Simulation summary

At the r²SCAN level, SnLa₂SrC (space group #123) shows an E_above_hull of 80 meV atom⁻¹, a cohesive energy E_c of 4.62 eV/atom, a D(E_F) of 0.18 per eV per atom, a γ_bare of 2.15 mJ/(mol K²), a volumetric mass density of 5.68 g/cm³ and an E_form (SOC) of -0.513 eV/atom.

At the r²SCAN level, the CuSn-based alloy with site fractions of 3/10 Pt on the Cu sublattice and 1/10 Zn on the Sn sublattice shows a volume change on formation from the elements of -3.07 %, a formation energy of -0.2282 eV/atom and a reaction energy for formation from competing phases of 0.0331 eV/atom.

At the PBEsol+DMFT level, a (101̄1)-oriented Co₄Rh surface (space group #166) (8.8 Å film) shows an electronic specific heat coefficient of 71.35 mJ/(mol K²).

At the PBEsol+DMFT level, Ni₂W₃Ta (space group #42) shows an electronic specific heat coefficient of 14.442 mJ/(mol K²).

According to r²SCAN+U, MnS₂O₄As₂F₁₂ (space group #43) has a S_vib(50 K) of 105 J/(mol K), a S_vib(100 K) of 227 J/(mol K), a S_vib(200 K) of 420 J/(mol K), a S_vib(298 K) of 567 J/(mol K), a S_vib(600 K) of 878 J/(mol K) and a S_vib(1000 K) of 1130 J/(mol K).

According to r²SCAN, HgEu (space group #221) has an E_above_hull of 0.0 meV atom⁻¹, a cohesive energy E_c of 1.95 eV/atom, a D(E_F) of 0.69 per eV per atom, a γ_bare of 3.22 mJ/(mol K²), a volumetric mass density of 10.19 g/cm³ and an E_form (SOC) of -0.689 eV/atom.

According to r²SCAN, Pd₃In₇ with 6/14 of the In sublattice occupied by Zn (remark: it fails the test of stability) has a volume change on formation from the elements of -0.35 %, a formation energy of -0.3218 eV/atom and a reaction energy for formation from competing phases of 0.0984 eV/atom.

Experimentally, AlTaO4 (C2/m) has a heat capacity of 97.08 J/(mol K) (polycrystal, 273 K, DSC). At the PBEsol level, AlTaO4 (space group P2/c) shows a wavenumber of the lowest-lying optical phonon at the Brillouin zone centre (negative if imaginary) of 121.4 cm^-1, a mean linear expansion coefficient α at 300 K of 4.069 ppm/K, a Grüneisen parameter at 300 K of 0.906, a constant-pressure heat capacity (Cp) at 300 K of 106.02 J/(mol K) and an absolute entropy at 298.15 K of 90.06 J/(mol K).

According to r²SCAN, GaInAu₂Y (space group #129) has an E_above_hull of 36 meV atom⁻¹, a cohesive energy E_c of 3.88 eV/atom, a D(E_F) of 0.45 per eV per atom, a γ_bare of 5.30 mJ/(mol K²), a volumetric mass density of 10.51 g/cm³ and an E_form (SOC) of -0.667 eV/atom.

As measured, Al3Ta2 (phase not stated) has a formation enthalpy of -94.6 kJ/mol (298 K, Knudsen effusion mass spectrometry). According to r²SCAN, Al₃Ta₂ (space group #43) has an E_above_hull of 89 meV atom⁻¹, a cohesive energy E_c of 5.59 eV/atom, a D(E_F) of 0.52 per eV per atom, a γ_bare of 6.10 mJ/(mol K²), a volumetric mass density of 9.19 g/cm³ and an E_form (SOC) of -0.258 eV/atom.

According to PBEsol+DMFT, PdPtSn4 (space group P4/mmm) has an electronic specific heat coefficient of 5.004 mJ/(mol K²).

According to r²SCAN, Ga₂ZnPt₄Fe (space group #123) has an E_above_hull of 69 meV atom⁻¹, a cohesive energy E_c of 4.85 eV/atom, a D(E_F) of 0.27 per eV per atom, a γ_bare of 5.20 mJ/(mol K²), a volumetric mass density of 14.96 g/cm³ and an E_form (SOC) of -0.497 eV/atom.

According to r²SCAN+rVV10, GaCuTeSe (space group #24) has a S_vib(50 K) of 22.0 J/(mol K), a S_vib(100 K) of 58.8 J/(mol K), a S_vib(200 K) of 115.2 J/(mol K), a S_vib(298 K) of 152.0 J/(mol K), a S_vib(600 K) of 220.4 J/(mol K) and a S_vib(1000 K) of 270.8 J/(mol K).

At the PBEsol+DMFT level, Ir₃Mo (space group #221) shows an electronic specific heat coefficient of 8.024 mJ/(mol K²).

At the r²SCAN level, Rh₇Er₄Sb₆ (space group #229) shows a constant-volume heat capacity (Cv, 50 K) of 167 J/(mol K), a constant-volume heat capacity (Cv, 100 K) of 314 J/(mol K), a constant-volume heat capacity (Cv, 200 K) of 391 J/(mol K), a constant-volume heat capacity (Cv, 298 K) of 408 J/(mol K), a constant-volume heat capacity (Cv, 600 K) of 420 J/(mol K) and a constant-volume heat capacity (Cv, 1000 K) of 423 J/(mol K).

According to r²SCAN, Ga₂CuBa₂ (space group #12) has an E_above_hull of 111 meV atom⁻¹, a cohesive energy E_c of 3.02 eV/atom, a D(E_F) of 0.59 per eV per atom, a γ_bare of 7.00 mJ/(mol K²) and a volumetric mass density of 5.64 g/cm³.

At the r²SCAN level, Ti₂CTe (space group #194) shows an E_above_hull of 88 meV atom⁻¹, a cohesive energy E_c of 5.65 eV/atom, a D(E_F) of 0.32 per eV per atom, a γ_bare of 3.00 mJ/(mol K²), a volumetric mass density of 6.47 g/cm³ and an E_form (SOC) of -0.834 eV/atom.

At the r²SCAN level, La12Co6Zn (space group Im-3) shows an E_above_hull of 72 meV atom⁻¹, a cohesive energy E_c of 4.07 eV/atom, a D(E_F) of 0.85 per eV per atom, a γ_bare of 38.2 mJ/(mol K²) and a volumetric mass density of 6.65 g/cm³.

In the lab, FeS2 (Pnnm) shows a heat capacity of 62 J/(mol K) (marcasite) and a standard entropy of 53.9 J/(mol K) (marcasite, 298 K). In the lab, FeS2 (pyrite, Pa-3) shows a linear thermal expansion coefficient of 9.13 10⁻⁶/K (313 K) and a Grüneisen parameter of 1.47. At the r²SCAN level, orthorhombic iron disulfide (FeS2) shows a wavenumber of the lowest-lying optical phonon at the Brillouin zone centre (negative if imaginary) of 211.7 cm^-1, a mean linear expansion coefficient α at 300 K of 7.813 ppm/K, a Grüneisen parameter at 300 K of 1.464, a constant-pressure heat capacity (Cp) at 300 K of 61.47 J/(mol K) and an absolute entropy at 298.15 K of 51.69 J/(mol K).

At the r²SCAN level, Al₂Au₈Ag₃ (space group #10) shows an E_above_hull of 43 meV atom⁻¹, a cohesive energy E_c of 3.47 eV/atom, a D(E_F) of 0.30 per eV per atom, a γ_bare of 9.1 mJ/(mol K²), a volumetric mass density of 13.53 g/cm³ and an E_form (SOC) of -0.153 eV/atom.

At the r²SCAN level, Al₂In₄Ca₃ (space group #12) shows an E_above_hull of 77 meV atom⁻¹, a cohesive energy E_c of 3.00 eV/atom, a D(E_F) of 0.42 per eV per atom, a γ_bare of 8.91 mJ/(mol K²) and a volumetric mass density of 4.52 g/cm³.

At the r²SCAN level, Ba2Zn4GaAl3 (space group P-4m2) shows an E_above_hull of 59 meV atom⁻¹, a cohesive energy E_c of 2.63 eV/atom, a D(E_F) of 0.45 per eV per atom, a γ_bare of 10.5 mJ/(mol K²) and a volumetric mass density of 5.09 g/cm³.

According to r²SCAN, Mo₃W₄Nb₂ (space group #164) has an E_above_hull of 41 meV atom⁻¹, a cohesive energy E_c of 6.89 eV/atom, a D(E_F) of 0.43 per eV per atom, a γ_bare of 9.09 mJ/(mol K²), a volumetric mass density of 13.77 g/cm³ and an E_form (SOC) of -0.037 eV/atom.

At the r²SCAN, harmonic level, perovskite calcium ruthenium trioxide (CaRuO3) shows a phonon entropy at 298 K calculated with r2SCAN of 95.5 J/(mol K), an ω_max(Γ) (r2SCAN, no LO-TO splitting) of 616 cm^-1, a r2SCAN imaginary soft-mode frequency (most negative value, 0 if none) of 0 cm^-1, a frequency of the lowest-lying optic mode at the Brillouin-zone centre (r²SCAN, imaginary taken as negative) of 114 cm^-1, a ⟨ω_ph⟩ (r2SCAN) of 328 cm^-1 and a DFT-r2SCAN zero point energy of 61.1 meV atom⁻¹.

Measurements on Co (P63/mmc) find a Sommerfeld coefficient of 4.73 mJ/(mol K²) (low-temperature specific heat). According to PBEsol+DMFT, fcc cobalt (Co) has an electronic specific heat coefficient of 10.65 mJ/(mol K²).

According to r²SCAN, Ni3Rh (space group C2/m) has an E_above_hull of 17 meV atom⁻¹, a cohesive energy E_c of 4.83 eV/atom, a D(E_F) of 1.02 per eV per atom, a γ_bare of 9.56 mJ/(mol K²) and a volumetric mass density of 10.04 g/cm³.

At the r²SCAN+U level, Ni3(P2O7)2 (space group P21/c) shows an E_above_hull of 91 meV atom⁻¹, a D(E_F) of 0.06 per eV per atom, a γ_bare of 2.7 mJ/(mol K²) and a volumetric mass density of 3.67 g/cm³.

At the r²SCAN level, Sn₃IrCo₂Sc₃ (space group #189) shows an E_above_hull of 72 meV atom⁻¹, a cohesive energy E_c of 4.82 eV/atom, a D(E_F) of 0.44 per eV per atom, a γ_bare of 9.27 mJ/(mol K²), a volumetric mass density of 8.01 g/cm³ and an E_form (SOC) of -0.542 eV/atom.

At the r²SCAN+U level, InWO4 (space group Cmmm) shows a constant-volume heat capacity (Cv, 50 K) of 16.8 J/(mol K), a constant-volume heat capacity (Cv, 100 K) of 46.8 J/(mol K), a constant-volume heat capacity (Cv, 200 K) of 89.4 J/(mol K), a constant-volume heat capacity (Cv, 298 K) of 112.8 J/(mol K), a constant-volume heat capacity (Cv, 600 K) of 138.0 J/(mol K) and a constant-volume heat capacity (Cv, 1000 K) of 145.2 J/(mol K).

According to r²SCAN, HfSe (space group #194) has an E_above_hull of 135 meV atom⁻¹, a cohesive energy E_c of 5.64 eV/atom, a D(E_F) of 0.28 per eV per atom, a γ_bare of 1.30 mJ/(mol K²), a volumetric mass density of 11.14 g/cm³ and an E_form (SOC) of -1.193 eV/atom.

At the r²SCAN level, Cu2NiAl (space group P4/mmm) shows an E_above_hull of 52 meV atom⁻¹, a cohesive energy E_c of 4.29 eV/atom, a D(E_F) of 0.50 per eV per atom, a γ_bare of 4.68 mJ/(mol K²) and a volumetric mass density of 7.60 g/cm³.

Experiment gives CoSe2 (phase not stated) at ambient pressure a Sommerfeld coefficient of 11.01 mJ/(mol K²) (polycrystal). At the PBEsol+DMFT level, cobalt diselenide (CoSe2) (space group #12) (at 6 GPa) shows an electronic specific heat coefficient of 2.541 mJ/(mol K²).